Simulation summary

formula, space group, experimental value, theory, remark, result
triclinic C14H12CdN8S2, P-1, -, r2SCAN+rVV10, -, phonon cut-off frequency ν_max 3194 1/cm; arithmetic mean of the phonon frequencies 1007 1/cm; Debye temperature θD from the average phonon frequency 1931 K; widest gap in the phonon density of states 858 1/cm; energy of zero-point lattice vibrations 187.2 meV atom⁻¹; gravimetric heat capacity at constant volume (298 K) 0.852 kJ/(kg K)
Sr2CaTe3, Immm, -, r2SCAN+rVV10, -, phonon cut-off frequency ν_max 199 1/cm; maximum ωLO(Γ) 199 1/cm; arithmetic mean of the phonon frequencies 106 1/cm; Debye temperature θD from the average phonon frequency 204 K; widest gap in the phonon density of states 0 1/cm; energy of zero-point lattice vibrations 19.8 meV atom⁻¹
orthorhombic BaVN2 (barium vanadium nitride), Cmce, -, r2SCAN, -, phonon cut-off frequency ν_max 844 1/cm; arithmetic mean of the phonon frequencies 337 1/cm; Debye temperature θD from the average phonon frequency 647 K; widest gap in the phonon density of states 88 1/cm; energy of zero-point lattice vibrations 62.7 meV atom⁻¹; gravimetric heat capacity at constant volume (298 K) 0.358 kJ/(kg K)
BaTi2O5, C2, -, r2SCAN, -, phonon cut-off frequency ν_max 892 1/cm; maximum ωLO(Γ) 888 1/cm; arithmetic mean of the phonon frequencies 354 1/cm; Debye temperature θD from the average phonon frequency 678 K; widest gap in the phonon density of states 0 1/cm; energy of zero-point lattice vibrations 65.8 meV atom⁻¹
tetragonal SrRuO3 (strontium ruthenium oxide), I4/mcm, -, r2SCAN, "has imaginary modes; may be too low, without LO-TO splitting", phonon cut-off frequency ν_max 663 1/cm
AlPoBr, P21/c, -, r2SCAN+rVV10, -, phonon cut-off frequency ν_max 410 1/cm; maximum ωLO(Γ) 410 1/cm; arithmetic mean of the phonon frequencies 150 1/cm; Debye temperature θD from the average phonon frequency 288 K; widest gap in the phonon density of states 93 1/cm; energy of zero-point lattice vibrations 27.9 meV atom⁻¹
tetragonal intermetallic LaPdGa6, P4/mmm, -, r2SCAN, -, phonon cut-off frequency ν_max 263 1/cm; arithmetic mean of the phonon frequencies 138 1/cm; Debye temperature θD from the average phonon frequency 266 K; widest gap in the phonon density of states 35 1/cm; energy of zero-point lattice vibrations 25.7 meV atom⁻¹; gravimetric heat capacity at constant volume (298 K) 0.288 kJ/(kg K)
orthorhombic Ba4Ru3O10 (barium ruthenium oxide), Cmce, "Debye temperature = 317 K (polycrystal, calorimetric, heat capacity)", r2SCAN, -, phonon cut-off frequency ν_max 749 1/cm; maximum ωLO(Γ) 749 1/cm; arithmetic mean of the phonon frequencies 291 1/cm; Debye temperature θD from the average phonon frequency 558 K; widest gap in the phonon density of states 27 1/cm; energy of zero-point lattice vibrations 54.1 meV atom⁻¹
CsRb2TlCl4, P2/m, -, r2SCAN+rVV10, -, phonon cut-off frequency ν_max 178 1/cm; maximum ωLO(Γ) 178 1/cm; arithmetic mean of the phonon frequencies 87 1/cm; Debye temperature θD from the average phonon frequency 167 K; widest gap in the phonon density of states 0 1/cm; energy of zero-point lattice vibrations 16.2 meV atom⁻¹
hR3-CaSi2, -, -, r2SCAN, -, phonon cut-off frequency ν_max 428 1/cm; arithmetic mean of the phonon frequencies 249 1/cm; Debye temperature θD from the average phonon frequency 478 K; widest gap in the phonon density of states 79 1/cm; energy of zero-point lattice vibrations 46.3 meV atom⁻¹; gravimetric heat capacity at constant volume (298 K) 0.681 kJ/(kg K)
cubic Nb4Ni2N (niobium nickel nitride), Fd-3m, -, r2SCAN, -, phonon cut-off frequency ν_max 588 1/cm; arithmetic mean of the phonon frequencies 241 1/cm; Debye temperature θD from the average phonon frequency 463 K; widest gap in the phonon density of states 255 1/cm; energy of zero-point lattice vibrations 44.9 meV atom⁻¹; gravimetric heat capacity at constant volume (298 K) 0.304 kJ/(kg K)
rhombohedral As, -, Debye temperature = 282 K (rhombohedral), r2SCAN+rVV10, -, phonon cut-off frequency ν_max 268 1/cm; arithmetic mean of the phonon frequencies 152 1/cm; Debye temperature θD from the average phonon frequency 291 K; widest gap in the phonon density of states 34 1/cm; energy of zero-point lattice vibrations 28.2 meV atom⁻¹; gravimetric heat capacity at constant volume (298 K) 0.316 kJ/(kg K)